First-principles data

Within DFT-HSE06, Cu₂Ag₃ (space group #12) (remark: doubtful: it relaxed to a cell whose proportions differ from the given one's by over 8%) is found to have a formation energy of 0.08 eV per atom.
Within HSEsol, KAg₂PS₄ (space group #121) is found to have a volume of 22.1 Å³ per atom. Experiment gives KAg2PS4 (I-42m) a volume of 22.56 Å³/atom (diffraction).
Within DFT-r2SCAN, ScHf₂Ti₃N₆ (space group #12) is found to have a states at the Fermi level of 0.36 per eV per atom.
Within DFT-r2SCAN, TiNi₃Al₂ (space group #123) is found to have a mean Bader charge (Ti) of 1.28 e, a mean Bader charge (Ni) of -1.68 e and a mean Bader charge (Al) of 1.88 e.
ScZr₃Zn₈ (space group #160) was studied in DFT-r2SCAN, where its states at the Fermi level equals 0.35 per eV per atom.
Within DFT-r2SCAN, ZrHgS₂(112̄0) (space group #166) (thickness t = 5.4 Å) is found to have a surface ionization energy of 5.11 eV.
Within DFT-HSE06, NbTaSi2C4 (space group P3m1) is found to have a volume of 12.2 Å³ per atom.
AgSb(SO4)2 (space group R-3) was studied in DFT-r2SCAN (remark: has imaginary modes), where its most imaginary phonon frequency equals -115 cm-1, its highest phonon frequency equals 1271 cm-1 and its highest longitudinal phonon frequency at gamma equals 1271 cm-1.